Simulation summary

r2SCAN with HSE06 band edges predicts that a Ta vacancy defect in M-type yttrium tantalate (at the allowed chemical potentials that minimize its formation energy) (remark: further charges may be stable) has a formation energy with Fermi level at valence band top (charge +3) of 2.79 eV, a formation energy with Fermi level at valence band top (charge +2) of 3.17 eV, a formation energy with Fermi level at valence band top (charge +1) of 4.38 eV, a formation energy with Fermi level at valence band top (charge 0) of 5.49 eV, a formation energy with Fermi level at valence band top (charge -1) of 7.54 eV and a formation energy with Fermi level at valence band top (charge -2) of 10.16 eV.
DD-RSH-CAM gives a Se vacancy defect in HgCuAgSiSe₄ [I-4] a transition level above valence band (+2/0) of 0.59 eV and a transition level below conduction band (+2/0) of 0.53 eV.
r²SCAN gives V5Mo4Fe [P4/mmm] an elastic constant (C11) of 378 GPa, an elastic constant (C12) of 130 GPa, an elastic constant (C13) of 129 GPa, an elastic constant (C33) of 373 GPa, an elastic constant (C44) of 50.9 GPa and an elastic constant (C66) of 63.0 GPa.
r²SCAN gives Cu in an interstitial position in m-hafnium oxide a transition level above valence band (+3/+2) of 0.31 eV, a transition level above valence band (+2/+1) of 1.68 eV and a transition level above valence band (+1/-1) of 4.02 eV.
PBEsol+D3(BJ) predicts that CdI2-type silicon disulfide (remark: without LO-TO splitting) has a highest zone-center phonon frequency of 586 cm-1. In the lab, SiS2 (bulk chain structure of edge-sharing tetrahedra, Ibam) shows a highest zone-centre phonon of 630 cm⁻¹ (Raman).
HSE predicts that NiCo₃N [Pm-3m] has a calculated band gap of 0.0 eV.
WC gives PtPd [I41/amd] a volume of 15 Å³/atom.
EAM (force field) gives L21 AlPd₂Zr (+2% equibiaxial strain in (001)) a lowest optical phonon at the zone centre (negative if imaginary) of 121.7 cm⁻¹.
r2SCAN+rVV10 gives AgLaCa₂AsBr₅ [P-3m1] a net magnetic moment of 0.0 μB/atom.
r2SCAN+U predicts that K2UMoO6 [I4/mmm] has a volume of 14 Å³/atom.
GGA-PBEsol gives MoTa₈ [I4/mmm] a density of states within about 0.2 eV of the Fermi level of 1.165 states/eV per atom, a shear modulus (Hill average) of 74.89 GPa, a Young's modulus (Hill average) of 201.4 GPa, an elastic constant C11 of 316.6 GPa, an elastic constant C12 of 166.3 GPa and an elastic constant C13 of 162.8 GPa.
HSE gives a Ca atom occupying a Na lattice site in Na₃OCl [Pm-3m] (remark: further charges may be stable) a transition level above valence band (+1/0) of 3.56 eV and a transition level below conduction band (+1/0) of 0.03 eV.
r²SCAN predicts that SrO₃ [Aea2] (T = 300 K) has a cubic forces at classical thermal displacements percent of harmonic of 21.
r²SCAN gives PaScGeO₆ [P-31c] a formation energy of -3.1 eV/atom.
HSE predicts that Pt5TlP [P4/mmm] has a calculated band gap with spin-orbit coupling of 0.00 eV.
r²SCAN gives a Mn atom occupying a Cu lattice site in stannite-type CdCu₂GeTe₄ (1/8 substitution) a substitution energy of -0.2 eV.
r²SCAN predicts that Ti₃ON [R3c] has a phonon-limited resistivity at 300 K along the best direction in r2SCAN of 65.29 μΩ cm, a ratio of the highest to the lowest resistivity by direction in r2SCAN of 1.19, a phonon-limited resistivity at 77 K by Ziman's formula in r2SCAN of 5.22 μΩ cm, a rise of the phonon-limited resistivity with temperature at 300 K in r2SCAN of 0.433 % per K, a Drude lifetime of the electrons at 300 K in r2SCAN of 7.0 fs and a plasma energy in r2SCAN of 3.10 eV.
r2SCAN+U gives rhombohedral lanthanum nickel manganite a shear modulus of 67.9 GPa, a Young's modulus of 181 GPa, a Poisson ratio of 0.33, a density of 6.96 g/cm³, a hydrostatic bulk modulus of 178 GPa and a universal anisotropy index of 0.58.
r2SCAN+rVV10 shifted to the HSE06 gap gives Bi₂TlAu₂Rb₃ [Pm] a refractive index at 589 nm (at 15° from a) of 2.91, a refractive index at 589 nm (at 37° from c) of 3.92 and a refractive index at 589 nm (along b) of 4.36.
HSE gives a (110)-oriented Pb₂HgBr₄ surface [C2/m] (4.2 Å thick film) a surface electron affinity of 3.7 eV.
r²SCAN gives Rh₆CrV [P-6m2] a quadrupole coupling size (Cr) of 0.733 MHz and a highest NQR line (Cr) of 0.366 MHz.
r²SCAN predicts that GaSiO₃ [P-31m] (+0.75% [1-100]/[0001] shear strain) has a mean electron effective mass of 0.41 m_e.
r²SCAN predicts that Pt₄RhNi₅ [P4/mmm] has a states at the Fermi level of 0.96 per eV per atom.
r²SCAN predicts that ErKP₄O₁₂ [P2₁] has an electrons per atom (filled shells, O 2p) of 5.0 and a band centre from the valence band top (filled shells, O 2p) of -2.93 eV.